First-principles data

| crystal | space group | system | functional | remark | result | measured |
|---|---|---|---|---|---|---|
| RuSbTe4 | P21/m | - | r²SCAN+rVV10 | - | density 7.20 g/cm³; ΔE vs. competing phases 67 meV/atom; cohesion energy 3.44 eV/atom; DOS at the Fermi level 0.30 per eV per atom | - |
| 3R-MoTe2 | R3m | interstitial Te | r²SCAN+rVV10 with HSE06 band edges | further charges may be stable | no. of unpaired electrons for defect charge +2 0.00; no. of unpaired electrons for defect charge 0 0.00; no. of unpaired electrons for defect charge -1 1 | - |
| orthorhombic BaSiO3 | P2_12_12_1 | at 6 GPa | DFT (LDA) | - | calculated lowest direct bandgap 5.094 eV | - |
| K5OBrCl2 | Immm | - | r²SCAN+rVV10 | - | Cl 3p orbital occupancy per atom 5.8; mean energy of the filled chlorine 3p states measured from the valence band edge -4.30 eV | - |
| rhombohedral ThOI2 | R3m | - | SevenNet-l3i5+D3(BJ) (machine-learned potential) | - | C44 6.25 GPa; Hill-averaged Poisson ratio 0.332 | - |
| LaCu9Si4 | I4/mcm | - | DFT (r2SCAN) | - | principal component of the electric field gradient at the lanthanum site -1.15 ×10²¹ V/m²; EFG asymmetry parameter η at the La site 0.00; unsigned quadrupole coupling constant (QCC) of La 5.71 MHz; highest La NQR frequency 1.22 MHz; principal component of the electric field gradient at the silicon site 1.61 ×10²¹ V/m²; EFG asymmetry parameter η at the Si site 0.71 | - |
| Ba4Nb3VO12 | Im-3m | - | DFT (r2SCAN) | - | T_Curie 229 K; magnetic transition temperature from mean-field theory (MFT) 290 K; asymptotic Curie temperature 290 K; magnon energy bandwidth 138 meV | - |
| F-43m CdS(111)A/P-3m1 MgO2H2(0001) | - | - | r²SCAN+rVV10 with HSE06 band edges | - | barrier height for holes going from CdS to MgO2H2 0.95 eV; barrier height for electrons going from MgO2H2 to CdS -3.48 eV | - |
| Fm-3m Ag(110)/I-42d AgAlSe2(101) contact | - | - | r²SCAN+rVV10 with HSE06 band edges | this method failed a lab check: a barrier's change between two metals on one substrate | Ec − EF at the interface 1.15 eV; EF − Ev at the interface 1.16 eV | - |
| orthorhombic Sc2Pd3Si5 (scandium palladium silicide) | Ibam | - | DFT (r2SCAN) | - | plasma frequency 3.22 eV; rms electron group velocity at EF 4.75 ×10⁵ m/s; resistivity–mean free path product (ρλ) 24.2 ×10⁻¹⁶ Ω m²; minimum plasma frequency 2.45 eV; ħω_p (max) 3.66 eV; product of bulk resistivity and mean free path (ρ0λ) along the optimal axis 18.4 ×10⁻¹⁶ Ω m² | - |
| orthorhombic Ba4MgSi2N6 | Fddd | n-type conduction | HSE06+SOC | - | maximum S²σ/τ at 300 K 8.4 ×10¹⁰ W/(m K² s); maximum S²σ/τ at 600 K 20 ×10¹⁰ W/(m K² s); maximum S²σ/τ at 900 K 29 ×10¹⁰ W/(m K² s) | - |
| MgHgS2 | P3m1 | - | DFT (r2SCAN) | - | dE_g/dP 40.8 meV/GPa; calculated bandgap volume deformation potential αV -2.39 eV; calculated aV (lowest direct gap) -2.39 eV; bulk modulus 58.7 GPa | - |
| monoclinic Ca2GaNbO6 (calcium gallium niobium oxide) | C2/m | - | DFT (r2SCAN) | - | Fröhlich polaron coupling constant for holes 4.18; binding energy E_pol of a hole polaron 333 meV; average longitudinal optical (LO) phonon energy 75 meV | - |
| Er2Ni2In | Cmmm | - | DFT (r2SCAN) | - | modulus of rigidity 41.4 GPa; Young modulus 107 GPa; Poisson's ratio σ 0.30; density 9.62 g/cm³; bulk modulus 88.3 GPa; universal anisotropic index 0.87 | - |
| monoclinic ScInAl6N8 (scandium indium aluminum nitride) | C2/m | neutral In_Al defect (site 2 of 3), 32-atom cell | DFT (r2SCAN) | - | average displacement of first-nearest-neighbor atoms away from the defect site 0.109 Å; greatest distance moved by any host atom 0.112 Å | - |
| orthorhombic CsMnCrF6 (cesium manganese chromium fluoride) | Imma | - | r²SCAN+U | - | density 4.01 g/cm³; ΔE vs. competing phases -25 meV/atom | CsMnCrF6 (cubic, Fd-3m): density 4.086 g/cm³ (X-ray density) |
| Cu5RhBr12 | C2/m | - | r²SCAN+U+rVV10 | - | plasma frequency 0.43 eV; rms electron group velocity at EF 1.15 ×10⁵ m/s; resistivity–mean free path product (ρλ) 338 ×10⁻¹⁶ Ω m²; minimum plasma frequency 0.17 eV; ħω_p (max) 0.70 eV; product of bulk resistivity and mean free path (ρ0λ) along the optimal axis 144 ×10⁻¹⁶ Ω m² | - |
| MgZn3O4 | Cmmm | -1.6% uniaxial strain along [100] | PBE0 | - | calculated bandgap 3.9 eV | Mg0.25Zn0.75O (alloy, wurtzite, P63mc): band gap 3.8 eV (film, 300 K, optical absorption) |
| orthorhombic Ir2InB (iridium indium boride) | Imm2 | - | DFT (r2SCAN) | - | density of states at the Fermi level 0.33 per eV per atom | - |
| tetragonal MgPt6Ge (magnesium platinum germanide) | P4/mmm | - | DFT (r2SCAN) | - | reflectance at 450 nm 64 %; reflectance at 550 nm 61 %; reflectance at 633 nm 61 %; reflectance at 650 nm 61 % | - |
| Np2O3Cl4 | P-1 | - | r²SCAN+rVV10 | - | mean net atomic charge of Np from Bader analysis 2.65 e; mean net atomic charge of O from Bader analysis -1.00 e; mean net atomic charge of Cl from Bader analysis -0.57 e | - |
| Y2Sc6Zr | P6/mmm | - | DFT (r2SCAN) | - | principal component of the electric field gradient at the zirconium site -7.53 ×10²¹ V/m²; unsigned quadrupole coupling constant (QCC) of Zr 32.0 MHz; highest Zr NQR frequency 9.59 MHz | - |
| MgAl2SnN4 | P-421c | - | DFT (r2SCAN) | - | V/N 12 Å³/atom | - |
| TlCdSF | R-3m | - | r²SCAN+rVV10 shifted to the HSE06 gap | - | calculated excess of the optical onset over the energy gap 0.09 eV; threshold energy for direct absorption of 10 per micrometer 3.69 eV; linear absorption coefficient (direct transitions, 589 nm) 0.00 per μm; maximum theoretical PV efficiency for a 0.5-micrometer-thick absorber (direct absorption only) 12.3 % | - |